With r2SCAN+rVV10, we obtain for Na2PtTe2 (Immm) a volume per atom of 26.9 Å3/atom.
With HSE06 hybrid DFT, we obtain for MgCuAs (P4/nmm) a volume per atom of 16.6 Å3/atom. Measurements on it find a volume of 16.31 Å³/atom (diffraction).
With r2SCAN meta-GGA, we obtain for Nb2AlC MAX phase (-1.5% biaxial strain parallel to (10-10)) a volume per atom of 14.3 Å3/atom.
With SevenNet-0 (machine-learned potential), we obtain for Ga3AlO6 (R3) a volume per atom of 9.7 Å3/atom.
With HSE06 hybrid DFT, we obtain for Rb2TlAgF6 (Fm-3m) a volume per atom of 19.1 Å3/atom.
Calculations on LuAgCd3Te5 (P3m1) with r2SCAN+rVV10 yield a volume per atom of 33.0 Å3/atom.
With r2SCAN+D3(BJ), we obtain for KLi2Sb (Fm-3m) a volume per atom of 22.5 Å3/atom.
Calculations on BN (P-6m2) with DFT-LDA yield a volume per atom of 8.7 Å3/atom. When BN (F-43m) is measured, the volume is 5.91 Å³/atom (diffraction).
With r2SCAN meta-GGA, we obtain for Nb2C (P-3m1) (pressurized to 3 GPa) a volume per atom of 13.9 Å3/atom.
With DFT (PBEsol), we obtain for YGa2 (P6/mmm) a volume per atom of 20.2 Å3/atom. Experimentally, it has a volume of 21.05 Å³/atom (diffraction).
Calculations on rock salt LaTe with PBE+D3(BJ) yield a volume per atom of 32.8 Å3/atom. In experiments on it, the volume is 33.22 Å³/atom (diffraction).
With r2SCAN meta-GGA, we obtain for NpGa4 (Imma) a volume per atom of 18.9 Å3/atom.